Computed values

Formula  Space group  Method  Remark  Formation energy [eV/atom]  experiment
Gd2Ni3Si  No. 194  r²SCAN+rVV10  -  -0.6  -
UGa3  No. 221  r2SCAN  -  -0.4  formation enthalpy = -153 kJ/mol (298.15 K, liquid gallium solution calorimetry)
LaAgNiZn  No. 160  PET-OMat-S (machine-learned potential)  -  -0.3  -
CoPt5Zn4  No. 123  MACE-MPA-0 (machine-learned potential)  -  -0.5  -
La2PdAs  No. 63  r²SCAN+rVV10  -  -1.3  -
Au2In  Fd-3m  PET-OMat-S (machine-learned potential)  -  -0.1  -
bixbyite indium oxide  -  WC  doubtful: it includes the strain energy of another functional's geometry  -1.7  formation enthalpy = -926 kJ/mol (C-M2O3 type, 298 K)
MgSc2Au  No. 123  SCAN+rVV10  -  -0.6  -
ZnVF6  R-3m  r²SCAN-L  -  -2.5  -
Li4SrSb2  R-3m  r2SCAN  -  -0.9  -
MgHfH4  No. 166  r2SCAN  -  -0.4  -
Ga(OH)2Cl  C2/c  r2SCAN  -  -1.4  -
MgZn2O3  No. 156  MS-B86bl  -  -1.7  -
ZrRuSi  No. 46  r2SCAN  -  -1.0  -
La3CTe  No. 11  r²SCAN+rVV10  -  -0.8  -
Li3Ce3HfS8  No. 166  r2SCAN  -  -2.0  -